Calculated properties

1. In1 O12 P3 Ti2 (R-3c): HSE theoretical minimum direct band gap 3.02 eV, ρ_calc 3.48 g cm⁻³, decomposition energy (negative if stable) -11 meV per atom
2. Br9 Cs3 Mn2 Tl1 (P-3m1): r²SCAN+U+rVV10 mean atoms-in-molecules (AIM) basin volume for Cs 39.0 Å^3, mean atoms-in-molecules (AIM) basin volume for Tl 23.5 Å^3, mean atoms-in-molecules (AIM) basin volume for Mn 12.0 Å^3, mean atoms-in-molecules (AIM) basin volume for Br 37.0 Å^3
3. N6 Ti5 Zn1 (C2/m): r²SCAN V_zz at the Zn nucleus -0.19 ×10²¹ V/m², EFG asymmetry parameter η at the Zn site 0.69, magnitude of the Zn quadrupole coupling constant 0.573 MHz, highest Zn NQR frequency 0.160 MHz
4. Ca2 Cu4 S3 Se1 (Cm): r²SCAN+rVV10 ΔH_f -1.1 eV atom⁻¹
5. Ge6 Pt1 Yb2 (Amm2): r²SCAN free-carrier plasma energy without interband screening 3.70 eV, minimum unscreened plasma energy over polarizations 2.07 eV, energy of the lowest plasmon mode 15.56 eV, negative of the ratio of the real to the imaginary part of the permittivity at 633 nm 0.26, fraction of incident sunlight absorbed by an opaque specimen 38 %, visible light transmittance of a 10 nm film 28 %
6. tetragonal Ta2Si(101)/orthorhombic Bi2O2S(110) interface: r²SCAN+rVV10 (remark: this method failed a lab check: work of separation) work of separation (WoS) 2.14 J/m^2
7. As1 Cl1 Fe1 O2 (P2_1/m): r²SCAN+U V_zz at the Fe nucleus 16.7 ×10²¹ V/m², EFG asymmetry parameter η at the Fe site 0.70, V_zz at the As nucleus -24.1 ×10²¹ V/m², EFG asymmetry parameter η at the As site 0.47, magnitude of the As quadrupole coupling constant 181 MHz, highest As NQR frequency 94.0 MHz
8. Cd2 Mg1 S1 Se2 (Cmc2_1): r²SCAN+rVV10 and r²SCAN frequency of the most intense Raman mode 148 cm⁻¹, area fraction of the most intense Raman line in per cent 18, scattering efficiency of the strongest Raman line 69 ×10⁻⁹ per cm per sr, Raman efficiency summed over all modes 370 ×10⁻⁹ per cm per sr, average electronic dielectric constant 5.25
9. Ba1 La1 Pt1 Sr2 (P4/mmm): r²SCAN Ba-5d N(E_F) per eV per Ba atom 1.07, Sr-4d N(E_F) per eV per Sr atom 0.48, La-5d N(E_F) per eV per La atom 1.05, La-4f N(E_F) per eV per La atom 0.091, Pt-5d N(E_F) per eV per Pt atom 0.088
10. vanadium pentoxide (C2/m): HSE theoretical minimum direct band gap 3.97 eV; vs measured: V2O5 (Pmmn): smallest direct gap 2.3 eV (powder, diffuse reflectance)
11. PtTi3N2 (P63/mmc): r²SCAN density of states at the Fermi energy including spin-orbit interaction 0.45 per eV per atom, cohesive energy with SOC 6.36 eV atom⁻¹
12. Ca1 Cu1 Ir1 O5 (P1): r²SCAN V/N 12 Å³ per atom
13. Bi1 Nb4 Se8 (Imm2): r²SCAN V_zz at the Bi nucleus -9.34 ×10²¹ V/m², EFG asymmetry parameter η at the Bi site 0.81, magnitude of the Bi quadrupole coupling constant 95.3 MHz, highest Bi NQR frequency 15.0 MHz
14. B1 Pb1 Sc3 (Pm-3m), (310) facet: r²SCAN vacuum work function 3.3 eV
15. As1 Ba1 Sb2 (C2/m): r²SCAN+rVV10 free-carrier plasma energy without interband screening 1.81 eV, minimum unscreened plasma energy over polarizations 1.00 eV, energy of the lowest plasmon mode 12.57 eV, fraction of incident sunlight absorbed by an opaque specimen 59 %, visible light transmittance of a 10 nm film 29 %, spectral width of the indefinite-permittivity range 0.14 eV
16. amorphous As34Ag21Se23S22: r²SCAN with HSE06's shift (remark: a learned potential made the glass; this method failed a lab check: Tauc gap, between like materials) theoretical optical gap E_opt from Tauc extrapolation 0.872 eV